Crystal  Space group  measured  Method  Bulk modulus [GPa]
orthorhombic calcium ferrate(IV)  -  -  r2SCAN  175
Cr₂TeSe₂  Immm  -  r2SCAN  59
ScNiAl  Pnma  -  r2SCAN  117
Sn₂Pb₂SSe₃  R3m  -  MACE-MPA-0 (machine-learned potential)  45
C₁₀H₂Ag₄O₈  P2₁/c  -  r²SCAN+rVV10  42
TbB4  P4/mbm  bulk modulus = 176.1 GPa (powder, 295 K, diamond-cell XRD to 10 GPa)  MS2  191
TaIrCu  Imm2  -  r2SCAN  255
CuMg₄O₅  I4/mmm  -  r2SCAN  173
Cu₃SbSe₄  I-42m  -  vdW-DF3-opt2  63
ordered Sr₀.₅Ca₂.₅P₂  C2/m  -  r²SCAN+rVV10  38
Ca₂Au₂In₃  C2/m  -  r2SCAN  60
MgAl₃GeN₅  P2₁  -  PBEsol  182
MoAs2Te2  P3m1  -  r²SCAN+rVV10  33
Sc₃Ru₃BP₂  P-62m  -  r2SCAN  186
Ti3PS3  I4132  -  r2SCAN  89
La4As2TeSe  P2/m  -  r²SCAN+rVV10  69